Formula	Space group	System	Theory	Remark	Result	experiment
MgHf2N	Cmcm, no. 63	-	r2SCAN meta-GGA	-	G 74 GPa; elastic modulus (E) 184 GPa	-
Sr4Nb2O9	P-1	-	r2SCAN meta-GGA	-	electron occupation of the 4d subshell per niobium atom 2.6; DOS-weighted average of E − E_VBM over occupied Nb 4d states -4.02 eV; electron occupation of the 2p subshell per oxygen atom 5.1; DOS-weighted average of E − E_VBM over occupied O 2p states -2.46 eV	-
BaSrAgBi	F-43m, no. 216	-	r2SCAN+rVV10	-	average vibrational frequency of the barium atoms 79 cm-1; average vibrational frequency of the strontium atoms 87 cm-1; average vibrational frequency of the silver atoms 49 cm-1; average vibrational frequency of the bismuth atoms 65 cm-1	-
Sr5Ag2N	Fmmm, no. 69	-	r2SCAN+rVV10	-	electric field gradient (EFG) Vzz at silver nuclei 7.69 ×10²¹ V/m²; asymmetry parameter η of the Ag EFG tensor 0.94; electric field gradient (EFG) Vzz at nitrogen nuclei -0.47 ×10²¹ V/m²; asymmetry parameter η of the N EFG tensor 0.64; absolute value of the nuclear quadrupole coupling constant of nitrogen 0.232 MHz; frequency of the uppermost N NQR line 0.211 MHz	-
Ga4SbAs3	P-43m	(210) surface, ending in half a plane of Ga over Ga and 2 As, from the bulk band edges	r2SCAN+rVV10	-	surface EA 4.39 eV	-
MgCd3S3Te	Cm, no. 8	neutral Cd vacancy (site 4 of 6), 32 atoms/cell	WC	-	calculated largest eigenvalue gap in the neighborhood of the Fermi level 0.958 eV; calculated HOMO-LUMO gap 0.958 eV	-
BaCaFe2N2	P-4m2, no. 115	-	HSE06 hybrid DFT	-	calculated bandgap 0.00 eV	-
Ba3Sb2S7	C2/c, no. 15	O-for-S substitution, 8f site at (0.25, 0.1, 0.63), most favorable growth conditions for the defect	r2SCAN+rVV10 with HSE06 band edges	further charges may be stable	E_form at the VBM (q = 0) 0.97 eV; E_form at the VBM (q = -1) 3.04 eV	-
InV2Cl6	P-31m, no. 162	-	r2SCAN+U+rVV10	-	electron occupation of the 5s subshell per indium atom 1.5; mean energy of the filled indium 5s states measured from the Fermi level -3.52 eV; electron occupation of the 5p subshell per indium atom 1.1; electron occupation of the 3d subshell per vanadium atom 3.6; mean energy of the filled vanadium 3d states measured from the Fermi level -1.46 eV; electron occupation of the 3p subshell per chlorine atom 5.5	-
GeNb2GaSb2	P-4m2, no. 115	-	PET-OMat-S (machine-learned potential)	-	lowest optical-branch frequency at the BZ center (negative for an imaginary mode) 90.97 cm-1	-
Mo2Se3S	P3m1	electrons	r2SCAN+SOC	The undoped crystal's own electrons and holes change the coefficient by 10 μV/K or more up to 10¹⁹ per cm³ at 900 K, and the second set's often at heavier doping and lower temperature too. Those values hang on the gap, and on giving electrons and holes the same relaxation time. r2SCAN usually makes a gap too narrow. HSE06 gives these bands a gap of 1.19 eV	S at carrier concentration 1e+18 cm⁻³ and T = 600 K -666 uV/K; S at carrier concentration 1e+19 cm⁻³ and T = 600 K -470 uV/K; S at carrier concentration 1e+20 cm⁻³ and T = 600 K -279 uV/K; S at carrier concentration 1e+21 cm⁻³ and T = 600 K -119 uV/K	-
Sc3Rh4Ga	R-3m, no. 166	-	r2SCAN meta-GGA	-	G 69.9 GPa; elastic modulus (E) 183 GPa; Poisson's ratio ν 0.31; density 8.17 g cm⁻³; bulk modulus 163 GPa; universal anisotropy index (5G_V/GR + KV/KR − 6) 0.06	-
K2NiF4-type Ca2SiO4	-	(100) plane strained biaxially by +1%	HSE06 hybrid DFT	-	calculated lowest direct band-gap energy E_dir 6.916 eV; ΔE vs. the undeformed cell 2.140 meV atom⁻¹; direction-averaged in-plane stress σip (positive for tension) 3.192 GPa	-
YScSbSe	R3m	-	r2SCAN+rVV10	-	mean Y Bader volume 18.0 Å3; mean Sc Bader volume 11.8 Å3; mean Sb Bader volume 37.8 Å3; mean Se Bader volume 31.5 Å3	-
Zr3O	R32, no. 155	-	r2SCAN meta-GGA	-	mean atomic volume 18.0 Å3/atom	Zr3O (R-3c): volume 17.83 Å³/atom (diffraction)
KLiMnCl6	P312, no. 149	(11-20) slab, 6.2 Å slab	DFT (PBEsol)	-	surface energy per unit area 0.26 J/m2	-